At the HSE06 with spin–orbit coupling level, BaGa2Te4 (Cccm) shows a undoped conductivity over relaxation time (600 K) of 0.00035 ×10¹⁸ per Ω m s and a undoped conductivity over relaxation time (900 K) of 0.015 ×10¹⁸ per Ω m s. At the r2SCAN+rVV10 level, the pyrochlore-type La<sub>2</sub>Zr<sub>2</sub>O<sub>7</sub>(110)/face-centered cubic Pd(110) interface (remark: this method missed its lab check) shows a static permittivity of the film's bulk crystal along the normal of 28.1 and an electronic permittivity of the film's bulk crystal along the normal of 4.48. At the TASK level, tetragonal LiKSO<sub>4</sub> (#82) (remark: doubtful) shows a hole mass (harmonic mean over directions) of 8.960 m_e. According to PBEsol, a (110) slab of tetragonal RuIr<sub>4</sub> (#87) (t<sub>film</sub> = 12.8 Å) has a surface energy of 3.67 J/m². At the r2SCAN+U+rVV10 level, monoclinic MnSn<sub>2</sub>(BO<sub>3</sub>)<sub>2</sub> (#12) shows a mean spins with what they induce (Mn) of 5 μB. According to r2SCAN shifted to the HSE06 gap, LiTaO3 (P213) has a refractive index at long wavelengths of 2.08, an electronic permittivity of 4.33, a refractive index at 589 nm of 2.13, a Abbe number of 30, an onset of direct absorption at 1 per μm of 5.31 eV and a calculated onset above band gap of 0.14 eV. Experimentally, LiTaO3 (R3c) has a refractive index of 2.18 (at 633 nm, zero field) and an electronic permittivity of 4.497 (single crystal, in the basal plane, 300 K, polarized infrared reflectivity). At the r2SCAN with HSE06 band edges level, a Na monovacancy (VNa) in monoclinic Na<sub>2</sub>BeSiO<sub>4</sub> (#14) (reduced coordinates (0.26, 0.68, 0.14), position 4e) (remark: further charges may be stable) shows a zero phonon line (electron capture at charge 0) of 4.69 eV, a relaxation energy (electron capture at charge 0) of 1.44 eV, a mean phonon energy (electron capture at charge 0) of 81 meV, a lower bound on the Huang Rhys factor (electron capture at charge 0) of 17.8, a classical barrier to nonradiative capture (electron capture at charge 0) of 1.82 eV and an emission peak if radiative (electron capture at charge 0) of 3.24 eV. At the r2SCAN level, LaPt5Si2 (Immm) shows a unscreened plasma energy of free electrons of 3.58 eV, a least unscreened plasma energy over polarisations of 3.27 eV, a lowest plasmon of 15.74 eV, a sunlight absorbed by an opaque piece of 44 %, a daylight through a 10 nm film of 26 % and a width of hyperbolic range of 0.00 eV. At the r2SCAN+rVV10 level, Tl3Cu2Br7 (I4/mmm) shows a nearest neighbours (Cu–Br) of 2.50 Å and a nearest neighbours (Tl–Br) of 3.23 Å. According to DD-RSH-CAM, Cd-site In (InCd) in tetragonal MgCd<sub>4</sub>S<sub>5</sub> (#82) has a transition level above valence band (+1/0) of 3.22 eV and a transition level below conduction band (+1/0) of 0.04 eV. At the rVV10 level, C12H16Cl2AuN4O8 (P-1, triclinic) shows a bulk modulus of 18 GPa. At the r2SCAN+U level, Zn3Fe2O7 (Cmc21) shows a field gradient Vzz (Fe) of -4.49 ×10²¹ V/m² and a field gradient's asymmetry (Fe) of 0.58. According to r2SCAN+rVV10, the cubic CoSi<sub>2</sub>(110)/tetragonal Pt<sub>2</sub>Si(101) interface, coincidence cell 3 has a work of separation of 3.02 J/m², a shortest distance across of 2.33 Å and a contact potential of -0.0326 eV. According to HSE06, a Hg monovacancy (VHg) in monoclinic HgZnS<sub>2</sub> (#8) (on the 2a site, fractional coordinates 0, 0, 0) (remark: further charges may be stable) has a transition level above valence band (+4/+2) of 0.12 eV, a transition level below conduction band (+4/+2) of 1.40 eV, a transition level above valence band (+2/0) of 0.58 eV, a transition level below conduction band (+2/0) of 0.95 eV, a transition level above valence band (0/-2) of 0.71 eV and a transition level below conduction band (0/-2) of 0.81 eV. At the r2SCAN level, triclinic RhSi<sub>3</sub>P<sub>2</sub> (#1) shows an electron density of states mass of 0.54 m_e, an effective density of conduction states at 300 K of 9.9e+18 per cm³, a distance to the next conduction band of 0.71 eV, a hole mass of 0.56 m_e, a hole density of states mass of 0.90 m_e and an effective density of valence states at 300 K of 2.1e+19 per cm³. According to r2SCAN+rVV10, Ge–Se glass (11 at.% Ge and 89 at.% Se) (remark: a learned potential made the glass; its conductivities tend to be high) has a Cahill-Pohl minimum thermal conductivity at 300 K of 0.22 W/(m K), a Cahill-Pohl minimum thermal conductivity at high temperature of 0.22 W/(m K), a longitudinal speed of sound of 1.92 km/s and a transverse speed of sound of 1.00 km/s. At the PBEsol level, rhombohedral Sc<sub>4</sub>IrCoAu<sub>2</sub> (#166) shows a density of 9.953 g/cm³, a mean distance to the nearest neighbour of 2.791 Å, a lattice constant a of 4.598 Å, a lattice constant c of 22.55 Å and a mean distance from the Au site to its 8 nearest neighbours of 2.817 Å. According to r2SCAN, a (100) slab of tetragonal CaRuNiSi<sub>2</sub> (#119) (t<sub>film</sub> = 7.9 Å) has a work function of 4.16 eV. At the HSE06 level, Zr2S3 (R-3) shows a calculated band gap of 0.00 eV. At the r2SCAN+rVV10 level, trigonal CuTe (copper(II) telluride) (#164) shows a formation energy of -0.06 eV per atom. Measurements on CuTe (Pmmn) find a formation enthalpy of -23.19 kJ/mol (powder, 298 K, high-speed emf). At the r2SCAN+rVV10 level, C10H14O4 (C2) shows an electron density of states mass of 5.0 m_e, an effective density of conduction states at 300 K of 2.8e+20 per cm³, a distance to the next conduction band of 0.02 eV, a hole mass of 7.4 m_e, a hole density of states mass of 11 m_e and an effective density of valence states at 300 K of 9e+20 per cm³. At the r2SCAN+U level, monoclinic CeTiO<sub>3</sub>Br (#12) shows a mean Bader charge (Ce) of 2.12 e, a mean Bader charge (Ti) of 2.38 e, a mean Bader charge (O) of -1.26 e and a mean Bader charge (Br) of -0.74 e. At the r2SCAN level, L12 Fe<sub>3</sub>Au shows a net magnetic moment of 2.19 μB per atom. According to r2SCAN+rVV10, monoclinic CeCdCl<sub>6</sub> (#12) has a hole mass (along b) of 1.6 m_e, a hole mass (at 7° from [101]) of 1.8 m_e and a hole mass (at 7° from [10−1]) of 5.7 m_e.